When Y2Sc (I4/mmm) is calculated with DFT (r2SCAN), the V/N is 30.8 Å3/atom.

When V2RhAl2 (I4/mmm) is calculated with DFT (r2SCAN), the V/N is 13.7 Å3/atom.

We ran DFT (r2SCAN) on K2Li3IrO6 (C2/m) and found that its V/N is 12.9 Å3/atom.

We ran vdW-DF3-opt1 on ordered YSc0.5In0.5N2 (P4/mmm) (under biaxial strain of +1.5% in the (001) plane) and found that its V/N is 13.6 Å3/atom.

We ran DFT (r2SCAN) on ordered Zn0.5Hg0.5PbO3 (R3) and found that its V/N is 13.3 Å3/atom.

We ran DFT (r2SCAN) on La2MgGe6 (C2/m) and found that its V/N is 22.7 Å3/atom.

We ran DFT (r2SCAN) on Sr5Rh14B10 (Fmmm) and found that its V/N is 13.8 Å3/atom. Experiment gives it a volume of 13.74 Å³/atom (diffraction).

We ran DFT (r2SCAN) on TaNb4In (C2/m) and found that its V/N is 18.7 Å3/atom.

When FrAlO2 (Fd-3m) is calculated with DFT (r2SCAN), the V/N is 17.2 Å3/atom.

We ran MACE-MPA-0 (machine-learned potential) on MnAl (Pm-3m) (under biaxial strain of -0.8% in the (110) plane) and found that its V/N is 12.9 Å3/atom.

We ran r2SCAN+U+rVV10 on KFeSiO4 (P21) and found that its V/N is 14.4 Å3/atom.

When TaSe (R-3m) is calculated with r2SCAN+rVV10, the V/N is 21.0 Å3/atom.

When ZrRuAl5 (P4/mmm) is calculated with DFT (r2SCAN), the V/N is 16.9 Å3/atom.

We ran optPBE-vdW on TeO3 (Pnnm) and found that its V/N is 12.4 Å3/atom. In experiments on TeO3 (R-3c), the volume is 11.27 Å³/atom (diffraction).

We ran DFT (r2SCAN) on NaMgAs (F-43m) and found that its V/N is 22.7 Å3/atom. Experiment gives NaMgAs (P4/nmm) a volume of 23.26 Å³/atom (diffraction).

When ordered LaZnSi0.5Ge0.5 (C2/m) is calculated with DFT (r2SCAN), the V/N is 22.8 Å3/atom.

When GaMo4S8 (F-43m) is calculated with r2SCANh, the V/N is 17.9 Å3/atom. Experimentally, it has a volume of 17.77 Å³/atom (diffraction).

We ran r2SCAN+rVV10 on LiAg2Bi3Se6 (C2/m) and found that its V/N is 24.2 Å3/atom.

We ran DFT (r2SCAN) on Ti4N3 (R-3m) and found that its V/N is 10.7 Å3/atom.

We ran DFT-PBEsol on hexagonal InGaO3 (P63/mmc) and found that its V/N is 11.5 Å3/atom. In experiments on InGaO3 (P63/mmc), the volume is 11.42 Å³/atom (diffraction).

We ran hybrid DFT (HSE06) on ZrGeW2Si2 (Amm2) and found that its V/N is 15.5 Å3/atom.

When Hf2ZrGeS8 (Cmmm) is calculated with DFT-PBEsol, the V/N is 21.6 Å3/atom.

We ran r2SCAN+rVV10 on Tl2HfBr6 (R-3) and found that its V/N is 31.5 Å3/atom.

We ran DFT (r2SCAN) on ordered In0.8Ga0.2As0.2Sb0.8 (Imm2) (under biaxial strain of +1.2% in the (001) plane) and found that its V/N is 32.9 Å3/atom.